Computed values

According to LDA, CCl3F3Sn (space group C2/m) (remark: doubtful: it includes the strain energy of another functional's geometry) has a formation energy per atom of -1.35 eV per atom. According to r²SCAN+rVV10, C8H14O6 (space group P21) has a formation energy per atom of -0.49 eV per atom. According to r²SCAN, GaFe3N (space group R-3m) has a formation energy per atom of -0.09 eV per atom. At the r²SCAN+rVV10 level, KNH2 (space group P21/m) shows a formation energy per atom of -0.45 eV per atom. When it is measured, the formation enthalpy is -28.25 kcal/mol (298 K). According to r²SCAN+rVV10, Cs2ThCl6 (space group P-3m1) has a formation energy per atom of -2.56 eV per atom. Measurements on Cs2ThCl6 (P-3m1) find a formation enthalpy of -2.451 eV/atom (298 K, solution calorimetry in hydrochloric acid). At the r²SCAN+rVV10 level, Ge2SbS3 (space group P21/m) shows a formation energy per atom of -0.18 eV per atom. According to PET-MAD-S 1.6 (machine-learned potential), SnHgAg2S2Te2 (space group Fmm2) has a formation energy per atom of -0.23 eV per atom. According to r²SCAN, Pt5Mn3 (space group Cmmm) has a formation energy per atom of -0.64 eV per atom. According to r²SCAN+rVV10, TiRbCsTe3 (space group C2/m) has a formation energy per atom of -1.11 eV per atom. According to r²SCAN, Bi6Ti3TeO18 (space group P1) has a formation energy per atom of -1.97 eV per atom. At the r²SCAN level, Co3Ta2Ge (space group P63/mmc) shows a formation energy per atom of -0.23 eV per atom. According to r²SCAN, rosenhahnite (Ca3Si3O10H2) has a formation energy per atom of -2.91 eV per atom.